Computed values

Formula  Symmetry  Case  Theory  Remark  Highest-frequency Γ mode without LO–TO splitting [cm^-1]  experimental value
rhombohedral Li₄OsH₆  R-3c, No. 167  -  r2SCAN  without LO-TO splitting  1958  -
rhombohedral Ba₂NiLi  R3m, No. 160  -  HSE06  without LO-TO splitting  304  -
orthorhombic ordered Sn₀.₇₅Si₀.₂₅O₂  C222, No. 21  -  SevenNet-l3i5+D3(BJ) (machine-learned potential)  without LO-TO splitting  834  -
rhombohedral W₂Nb₅  R-3m, No. 166  -  r2SCAN  without LO-TO splitting  240  -
tetragonal MgSc₂SiN₄  I-42m, No. 121  -  PBEsol  without LO-TO splitting  759  -
rhombohedral CsRbSn₂O₃  R-3m, No. 166  -  r2SCAN  without LO-TO splitting  695  -
cubic NpAs  Fm-3m, No. 225  -  MACE-MPA-0 (machine-learned potential)  without LO-TO splitting  171  -
PbNb2O6  C2/m  -  r2SCAN  without LO-TO splitting  834  -
tetragonal Ti₃MoGa₂  P4/mmm, No. 123  -  PBEsol  without LO-TO splitting  277  -
tetragonal Na₂CsNbO₄  I-42m, No. 121  biaxially strained by -3% in the (001) plane, cell otherwise fixed  BLYP+D3(BJ)  without LO-TO splitting  805  -
84R-SiC  -  -  PBEsol  without LO-TO splitting  948  SiC (3-layer polytype, F-43m): highest zone-centre phonon 795 cm⁻¹ (Raman)
rhombohedral CaReF₆  R-3, No. 148  +1% biaxial strain parallel to (11-20)  PET-OMat-S (machine-learned potential)  without LO-TO splitting  638  -
Pt2SeS  P-4m2  -  r2SCAN  without LO-TO splitting  427  -
TiTaCo2Ge2  P4mm  -  PBEsol  without LO-TO splitting  323  -
cubic Ni₆Cu₂C  Fm-3m, No. 225  -  HSE06  without LO-TO splitting  652  -
hcp Fe  -  +0.75% biaxial strain parallel to (11-20)  HSE06  without LO-TO splitting  328  -
rhombohedral Sr₄Te₃  R-3m, No. 166  at a pressure of 1.5 GPa  r2SCAN  without LO-TO splitting  159  -
cubic Ca₃AlO  Pm-3m, No. 221  uniaxially strained by +0.5% along [110]  MACE-MPA-0 (machine-learned potential)  without LO-TO splitting  263  -
cubic MnAlCr₄S₈  F-43m, No. 216  -  r2SCAN  without LO-TO splitting  389  -
MgLaAuP2  P3m1  -  PET-OMAD-S (machine-learned potential)  without LO-TO splitting  329  -
tetragonal La₄Pd₂Zn₂BC  I4/mmm, No. 139  uniaxially strained by -2.4% along [100]  PET-MAD-S 1.6 (machine-learned potential)  without LO-TO splitting  755  -
AlB2-type CrB₂  P6/mmm, No. 191  -1.5% biaxial strain parallel to (0001)  LDA  without LO-TO splitting  1001  -
monoclinic Sb₂P₄O₁₃  C2/c, No. 15  -  r2SCAN+rVV10  has imaginary modes; without LO-TO splitting  1258  -
V3Cu  Cmmm  at 20 GPa  HSE06  without LO-TO splitting  310  -